Q: What does r²SCAN give for Re3N [No. 187]?
A: The resistivity rise at 300 K is 0.40 % per K, the resistivity at 77 K is 1.6 μΩ cm, the resistivity of 8nm wire along best of three axes at 300 K is 14 μΩ cm, the current weighted mean free path at 300 K is 6.5 nm, the Drude lifetime at 300 K is 8.8 fs and the electronic thermal conductivity by Wiedemann Franz at 300 K is 51 W/(m K).

Task: estimate the r²SCAN+rVV10 with HSE06 band edges result for the point defect V_S in Ge8Se7S [No. 2] (remark: further charges may be stable).
Answer: zero phonon line (hole capture at charge -1) 0.81 eV, relaxation energy (hole capture at charge -1) 0.43 eV, mean phonon energy (hole capture at charge -1) 11 meV, lower bound on the Huang Rhys factor (hole capture at charge -1) 39.7, classical barrier to nonradiative capture (hole capture at charge -1) 0.09 eV and emission peak if radiative (hole capture at charge -1) 0.39 eV

Task: estimate the r²SCAN+rVV10 result for La6SnAs2Se3 [No. 12] (remark: metallic, and in good metals electrons carry most of the heat).
Answer: bulk over shear modulus 1.75, longitudinal sound speed 4.38 km/s, transverse sound speed 2.49 km/s, mean sound speed 2.77 km/s, Debye temperature 266 K and minimum lattice thermal conductivity 0.54 W/(m K)

Task: estimate the r²SCAN+rVV10 result for C20H30Se [No. 5].
Answer: electron effective mass 2.20 electron masses

Q: What does r²SCAN+rVV10 give for AuVTe4 [No. 12]?
A: The states at Fermi level with spin-orbit coupling is 0.25 per eV per atom.

Task: estimate the MACE-MPA-0 (machine-learned potential) result for InCrO2 [C2/m].
Answer: volume 13 Å³ per atom

Task: estimate the r²SCAN with HSE06 band edges result for the point defect C_P in chalcopyrite Ga2AsP.
Answer: transition level above valence band (0/-1) 0.04 eV and transition level below conduction band (0/-1) 2.02 eV

Task: estimate the r²SCAN result for stenonite (Sr2Al(CO3)F5).
Answer: electrons per atom (filled shells, Al 3p) 0.5, band centre from the valence band top (filled shells, Al 3p) -5.04 eV, electrons per atom (filled shells, C 2p) 1.4, band centre from the valence band top (filled shells, C 2p) -5.69 eV, electrons per atom (filled shells, O 2p) 4.9 and band centre from the valence band top (filled shells, O 2p) -2.82 eV

Task: estimate the r²SCAN+U result for FeAu3O6 [No. 12] (temp. 600 K).
Answer: median free path (heat carriers) 23 nm, median speed (heat carriers) 2.7 km/s and median lifetime (heat carriers) 7.8 ps

Task: estimate the r²SCAN+rVV10 result for Rb4GeSe4 [No. 137].
Answer: calculated band gap 2.2 eV

Task: estimate the HSE result for SnGe2Si [No. 122].
Answer: calculated band gap 1.0 eV

Task: estimate the r²SCAN result for Y2Sc3S4 [P-3m1].
Answer: absorption of a small sphere in water (400 to 700 nm) 42 μm²/μm³ and absorption of a small sphere in water (700 to 1350 nm) 8.0 μm²/μm³

Task: estimate the r²SCAN+rVV10 with HSE06 band edges result for the point defect Cr_Sr in Sr4Se3S [No. 166] (multiplicity 6, Wyckoff letter c, fractional position 0, 0, 0.13).
Answer: zero phonon line (electron capture at charge +1) 1.75 eV and mean phonon energy (electron capture at charge +1) 21 meV

Q: What does GGA-PBEsol give for Li2Zn3Al [No. 166]?
A: The lowest optical phonon at the zone centre (negative if imaginary) is 66.01 cm⁻¹, the resistivity from phonons at 300 K (in the basal plane) is 12.16 μΩ cm, the resistivity from phonons at 300 K (along c) is 11.50 μΩ cm, the electron-phonon coupling constant λ is 0.371 and the electrons' mean free path at 300 K is 11.72 nm.

Q: What does r²SCAN give for Ni7InGe2 [No. 139]?
A: The volume is 13 Å³ per atom.

Task: estimate the r²SCAN result for BaCa5Mg2 [No. 71].
Answer: plasma frequency 1.82 eV, rms Fermi velocity 2.35 ×10⁵ m/s, resistivity times mean free path 38.0 ×10⁻¹⁶ Ω m², lowest plasma frequency 1.60 eV, highest plasma frequency 2.10 eV and resistivity times mean free path along best axis 30.8 ×10⁻¹⁶ Ω m²

Q: What does r²SCAN give for BaSr2Cu [No. 52]?
A: The states at the Fermi level is 0.96 per eV per atom.

Task: estimate the HSE result for Al2SiO5 [No. 63].
Answer: formation energy -3.0 eV per atom
Experimentally, Al2SiO5 (sillimanite, Pnma) has a formation enthalpy of -2587.8 kJ/mol, or -3.3526 eV/atom (298 K).

Q: What does HISS give for La4Ti3O12 [No. 148] (biaxial ε_∥ = +1.2%, (11-20) plane)?
A: The calculated band gap is 5.3 eV.
In the lab, unstrained La4Ti3O12 (R-3) shows a band gap of 3.95 eV (powder, diffuse reflectance onset).

Q: What does HSE give for the point defect N_Ge in Ca2Ge [No. 225]?
A: The transition level above valence band (+1/0) is 1.01 eV and the transition level below conduction band (+1/0) is 0.02 eV.

Q: What does r²SCAN with HSE06 band edges give for the point defect O_P in BeSiAsP [No. 24]?
A: The transition level above valence band (+1/-1) is 1.16 eV and the transition level below conduction band (+1/-1) is 0.36 eV.

Task: estimate the r²SCAN+U result for LiV2O5 [Cmc21].
Answer: hydrostatic bulk modulus 65.3 GPa

Task: estimate the r²SCAN result for RbUO3F [No. 11].
Answer: energy above hull 0.0 meV/atom, cohesive energy 5.82 eV/atom, density 6.48 g/cm³ and formation energy with spin-orbit coupling -3.239 eV/atom

Q: What does r²SCAN+rVV10 give for C5H9NOS [No. 14]?
A: The mean Bader charge (C) is 0.32 e, the mean Bader charge (H) is 0.09 e, the mean Bader charge (O) is -1.11 e, the mean Bader charge (N) is -1.29 e and the mean Bader charge (S) is -0.01 e.